DFT results

When monoclinic Zn₆AuPt₂ in No. 12 is calculated with r²SCAN, the shear modulus G is 43.7 GPa, the Young's modulus of elasticity is 119 GPa, the Poisson's ratio σ is 0.36, the ρ_calc is 12.5 g/cm^3, the bulk modulus of elasticity is 144 GPa and the A_U is 1.1.
When triclinic Zr₉LaO₂₀ in No. 1 is calculated with r²SCAN, the pressure coefficient of the band gap dE_g/dP is -1.4 meV/GPa, the theoretical V(dE_g/dV) is 0.27 eV and the bulk modulus of elasticity is 198 GPa.
We ran r²SCAN on Ag2GeSTe2 in Cmc21 (+1.6% uniaxial strain along [100]) and found that its maximum first-shell bond length around silver is 2.901 Å and its average Poisson strain is -0.602 %.
We ran r2SCAN+rVV10 on tetragonal Ga₄GeSb₂Te in No. 121 and found that its first moment of the normalized gallium partial phonon density of states is 161 cm-1, its first moment of the normalized germanium partial phonon density of states is 182 cm-1, its first moment of the normalized antimony partial phonon density of states is 132 cm-1 and its first moment of the normalized tellurium partial phonon density of states is 111 cm-1.
We ran HISS on a (11-20) slab of rhombohedral AlPd₄YMg₂ in No. 166 (4.5 Å thin film) (remark: doubtful: it includes the strain energy of another functional's geometry) and found that its surface energy per unit area is 1.1 J/m².
We ran r²SCAN on rhombohedral Ca₃LiSbO₆ in No. 167 and found that its optical permittivity ε_opt is 3.41, its ionic contribution to the dielectric constant is 12.1, its refractive index (RI) is 1.85, its linear birefringence is 0.016, its below-gap reflectance is 0.089 and its high-frequency polarizability α_∞ is 14.7 Å³ per formula unit.
We ran r²SCAN on a (100) slab of monoclinic Sc₄SrSi₅O₁₇ in No. 11 and found that its VBM depth below vacuum is 6.8 eV.
We ran r²SCAN on SrIrPdGe2 in I-4m2 and found that its ε_2^inter(3 eV) is 11 and its ε_2^inter(5 eV) is 6.7.
We ran r2SCAN shifted to the HSE06 gap on NaH2As3O9 in P-1 and found that its refractive index in the long-wavelength limit is 1.70, its optical permittivity ε_opt is 2.88, its index of refraction n for 589 nm light is 1.72, its birefringence in the long-wavelength limit is 0.028, its birefringence Δn at 589 nm is 0.029 and its V-number is 50.
When hexagonal LiTcO₄·3H₂O in No. 186 is calculated with r2SCAN+rVV10, the Tc NQCC (absolute value) is 2.15 MHz, the max. NQR freq. (Tc) is 0.359 MHz, the electric field gradient V_zz at H is 3.80 ×10²¹ V/m², the η_Q(H) is 0.12, the H NQCC (absolute value) is 0.262 MHz and the max. NQR freq. (H) is 0.205 MHz.
We ran r2SCAN+U on orthorhombic Mo₂BaF₈ in No. 71 and found that its C11 is 255 GPa, its C12 is 5.7 GPa, its C13 is 42.0 GPa, its C22 is 67.8 GPa, its C23 is 23.5 GPa and its C33 is 145 GPa.
We ran r2SCAN+rVV10 on HfS₂ monolayer on a Co(0001) electrode and found that its unrelaxed work of adhesion is 1.154 J/m², its out-of-plane spacing between the 2D layer and the electrode is 2.136 Å, its WF of the contact is 5.190 eV and its change in E_vac after adding the 2D layer is -0.127 eV.
We ran GGA-PBEsol on rhombohedral TiN in No. 160 and found that its density of states N(E) averaged over approximately E_F ± 0.2 eV is 0.198 states/eV per atom, its Fermi velocity averaged over the Fermi surface is 2.798 10⁵ m/s, its free-carrier plasma energy averaged over all directions is 1.942 eV, its ab-plane unscreened plasma frequency is 2.063 eV, its Drude plasma energy ħω_p along the c axis is 1.674 eV and its orientation-averaged ρλ product is 37.29 10⁻¹⁶ Ω m². In experiments on TiN (Fm-3m), the plasma energy is 7 eV.
We ran r²SCAN on cubic Fe₃Ge in No. 225 and found that its maximum on-site magnetic moment is 2.71 μB, its magnetisation μ_0M is 1.76 T, its magnitude of the spin polarization at the Fermi level is 47 % and its magnetic energy difference ΔE = E_other − E_FM (lowest-energy other order) is 96 meV per magnetic atom. In the lab, it shows a saturation moment per atom of 1.323 μB (saturation magnetisation). In the lab, Fe3Ge (Pm-3m) shows an ordered moment of 2.2 μB (for Fe, magnetization and Mossbauer spectroscopy).
We ran HSE on Al2SeS2 in I41md and found that its theoretical band gap is 3.8 eV.
When CeRu2Al10 in Cmcm is calculated with r²SCAN, the mean imaginary part of the interband dielectric function from 800 to 2500 nm is 36.
When Ba4Ag2O in P21/m is calculated with r²SCAN, the plasma frequency is 1.49 eV, the v_F,rms is 2.65 ×10⁵ m/s, the ρ·λ is 63.7 ×10⁻¹⁶ Ω m², the lowest plasma frequency ω_p is 1.39 eV, the maximum Drude plasma frequency is 1.61 eV and the product of resistivity and electron mean free path along the most favourable axis is 53.6 ×10⁻¹⁶ Ω m².
When the Ti_Sc defect (next to 3 As, 3 Ga and 2 Sc) in hexagonal Ga₃Sc₁₀As₃ in No. 189 (x_Ti = 5%) is calculated with r²SCAN, the lattice parameter a is 7.917 Å, the c is 5.858 Å, the ⟨d_NN⟩ (dopant site, 8-fold coordination) is 2.818 Å and the relative change in volume per atom is -1.221 %.
We ran r²SCAN on tetragonal Zn₄Mg₄Ba₅ in No. 87 and found that its colour parameter L* is 80, its colour parameter a* is 4, its CIE b* is 1 and its CIELAB chroma is 5.
When monoclinic In₃MgBa₂ in No. 8 (biaxially strained by +1.5% in the (001) plane) is calculated with HSE, the volume is 34 Å³/atom.
When monoclinic Ni₃TiP₄O₁₆ in No. 6 is calculated with r2SCAN+U, the electric field gradient V_zz at Ti is 5.63 ×10²¹ V/m², the η_Q(Ti) is 0.66, the Ti NQCC (absolute value) is 33.6 MHz and the max. NQR freq. (Ti) is 6.87 MHz.
When K4ZnP2 in R-3m is calculated with r2SCAN + spin-orbit coupling (remark: The undoped crystal's own electrons and holes change the coefficient by 10 μV/K or more up to 10¹⁸ per cm³ at 900 K, and the second set's often at heavier doping and lower temperature too. Those values hang on the gap, and on giving electrons and holes the same relaxation time. r2SCAN usually makes a gap too narrow. HSE06 gives these bands a gap of 1.69 eV), the S (undoped, τ ∝ 1/DOS, 900 K) is -712 uV/K.
We ran r²SCAN on orthorhombic Hf₂YF₁₁ in No. 72 and found that its per-axis rms displacement of Y atoms from equilibrium at 0 K is 0.034 Å, its per-axis rms displacement of Hf atoms from equilibrium at 0 K is 0.028 Å and its per-axis rms displacement of F atoms from equilibrium at 0 K is 0.067 Å.
When monoclinic In₂Na₂Te₃S in No. 5 is calculated with r2SCAN+rVV10 shifted to the HSE06 gap, the refractive index in the long-wavelength limit is 2.40, the optical permittivity ε_opt is 5.77, the index of refraction n for 589 nm light is 2.67, the birefringence in the long-wavelength limit is 0.113, the birefringence Δn at 589 nm is 0.074 and the optical absorption edge at 1 μm⁻¹ (direct transitions only) is 2.35 eV.